Simulation summary

According to r2SCAN+rVV10, Li2ZnGeTe4 in I-4 has a mean atomic volume of 29.4 Å^3/atom.
At the SevenNet-l3i5 (machine-learned potential) level, Ge3Sb4 in P31c shows an elastic modulus C44 of 6.43 GPa.
According to PBEsol, MgSr in Pm-3m has an elastic modulus C44 of 20.98 GPa, an isotropic Poisson ratio (VRH) of 0.240, a longitudinal sound velocity v_l (polycrystalline) of 3.845 km/s, a transverse elastic wave velocity in the polycrystal of 2.248 km/s and a Debye characteristic temperature from elastic data of 226.4 K.
According to HSE06, PbSi3O8 in Immm has a calculated minimum direct energy gap of 3.92 eV and a calculated band gap with SOC of 3.95 eV.
At the r2SCAN level, Cs2TlFeO4 in C2221 shows a theoretical density of 5.90 g/cm^3, a formation energy ΔE_cp relative to the most competing phases of 51 meV atom⁻¹ and a cohesive energy per atom of 3.82 eV atom⁻¹.
Experiment gives K3Bi (P63/mmc) a volume of 45.17 Å³/atom (diffraction). At the r2SCAN level, cubic K3Bi in Fm-3m shows a mean atomic volume of 39.8 Å^3/atom.
Experiment gives KBr (Fm-3m) a shear modulus of 7.86 GPa (rock salt, 300 K, Hill average of single-crystal constants, ultrasonic pulse), a Young's modulus of 26.9 GPa (cubic, single crystal), a C11 of 34.9 GPa (single crystal, 298 K), a C12 of 5.8 GPa (adiabatic) and a C44 of 5.07 GPa (NaCl structure, single crystal, 298 K, adiabatic, ultrasonic). According to PBE, rock-salt KBr in Fm-3m has a shear modulus (VRH average) of 7.53 GPa, an E_VRH of 19.05 GPa, an elastic modulus C11 of 30.46 GPa, an elastic modulus C12 of 5.04 GPa and an elastic modulus C44 of 5.23 GPa.
At the rev-vdW-DF2 level, Nb4AlC3 MAX phase shows an average DOS within approximately ±0.4 eV of the Fermi level of 0.291 states/eV per atom.
According to HSE06, B2AsBi in P-4m2 (lattice fixed to that of B2AsSb) has a calculated direct gap E_g,dir of 1.308 eV.
According to r2SCAN+rVV10, K2TeO3 in P-3 has a ΔE_f of -1.67 eV atom⁻¹.
At the PBEsol level, ZnSiN2 in P3m1 (under 3 GPa pressure) (remark: without LO-TO splitting) shows a highest optical phonon frequency at Γ of 1014 cm⁻¹.
According to r2SCAN, Fe2GaIrO6 in R3 has a theoretical density of 7.66 g/cm^3, a formation energy ΔE_cp relative to the most competing phases of 100 meV atom⁻¹ and a cohesive energy per atom of 5.11 eV atom⁻¹.
According to PBE, ZrGeO4 in Cmmm (remark: doubtful) has an ε(0) of 26.8.
According to PBE, FeSnF5 in P-1 has a mean atomic volume of 16.7 Å^3/atom.
According to PET-OMat-S (machine-learned potential), TiWAlC in P63mc has a ΔE_f of -0.50 eV atom⁻¹.
At the PBE+D3(BJ) level, InB7N8 in Cm shows a theoretical density of 2.850 g/cm^3, a mean NN distance of 1.492 angstrom, a unit-cell parameter a of 17.16 angstrom, a unit cell dimension b of 2.537 angstrom, a c lattice constant of 8.776 angstrom and an angle between the a and c axes of the conventional cell of 112.6 deg.
At the r2SCAN+U level, HgTaO3 in R-3 shows a theoretical density of 6.70 g/cm^3 and a formation energy ΔE_cp relative to the most competing phases of 77 meV atom⁻¹.
According to AM05, InAl2P3 in P3m1 (under uniaxial strain of +1% in the [1-100] direction) has a calculated electronic band gap of 1.22 eV.
Measurements on ScS (rocksalt, Fm-3m) at ambient pressure find an electron–phonon coupling constant of 0.61 (ceramic, by McMillan's formula, specific heat with McMillan formula). At the r2SCAN level, rock-salt ScS (under 8 GPa pressure) shows an electron-phonon mass enhancement parameter λ of 0.689 and an electron mean free path at 300 K of 3.820 nm.
At the r2SCAN level, Ba2AgTeO6 in I4/m shows a mean atomic volume of 14.7 Å^3/atom.
According to HSE06@PBE, antifluorite K2Se in Fm-3m has a calculated direct gap E_g,dir of 3.154 eV.
At the PBE level, Ge3Si3N8 in P-6 (+0.5% biaxial strain in the (0001) plane) shows a frequency of the lowest Γ-point optical mode (negative values denote imaginary frequencies) of 137.0 cm⁻¹, a mean clamped-ion dielectric constant of 4.710, a long-wavelength refractive index n_∞ averaged over polarisation directions of 2.170 and a Δn (n_e − n_o) of 0.011.
At the GLLB-SC level, ordered Al0.5In0.5P0.5As0.5 in R3m shows a hole conductivity effective mass (directional harmonic mean) of 0.233 m_e.
According to r2SCAN, Li4SrP2 in P63/mmc has a net magnetic moment μ of 0.00 Bohr magnetons per atom.